According to optB88-vdW, famatinite-type Cu$_3$SbSe$_4$ has an effective isotropic shear modulus μ of 18.6 GPa, an orientation-averaged Young's modulus of 50.5 GPa, a Poisson's ratio (polycrystalline average) of 0.359, an elastic constant C$_{11}$ of 76.1 GPa, an elastic constant C$_{12}$ of 52.2 GPa and an elastic constant C$_{13}$ of 51.8 GPa. When Cu3SbSe4 (I-42m) is measured, the shear modulus is 19 GPa (298 K), the Young's modulus is 53 GPa (298 K) and the Poisson's ratio is 0.3 (polycrystal, 96.6% dense, 295 K, from measured sound velocities).